First-principles data

r2SCAN+rVV10 run on K3CeZr2Se6 (space group C2/m) finished: magnetic moment = 0.0 μB/atom
r2SCAN+rVV10 run on ThCeRb2S4 (space group P2/m) finished: magnetic moment = 0.0 μB/atom
r2SCAN run on PtCrMo2N (space group P4/mmm) finished: magnetic moment = 0.0 μB/atom
r2SCAN run on K2PaP2O8 (space group P-3) finished: magnetic moment = 0.1 μB/atom
r2SCAN run on Ni9Co2Fe (space group P4/mmm), at p = 8 GPa finished: magnetic moment = 1.1 μB/atom
HSE06 run on Pt3Mn3Fe (space group P1) finished: magnetic moment = 0.0 μB/atom
LDA run on FeBr2 (space group P-3m1) (remark: in its own antiferromagnetic order) finished: magnetic moment = 0.0 μB/atom; vs experiment: saturation moment per atom = 1.416 μB (in a saturating field, 4.2 K, magnetization above the metamagnetic transition at 3.15 T)
r2SCAN run on ZnMgY2 (space group P4/mmm) finished: magnetic moment = 0.1 μB/atom
r2SCAN+rVV10 run on Mg3BiO5 (space group Pnnm) finished: magnetic moment = 0.0 μB/atom
r2SCAN run on Cu4TiZr (space group P4/mmm) finished: magnetic moment = 0.0 μB/atom
rev-vdW-DF2 run on TiGa2In2N5 (space group R3m) finished: magnetic moment = 0.1 μB/atom
r2SCAN run on In2Ti6O (space group C2/m) finished: magnetic moment = 0.0 μB/atom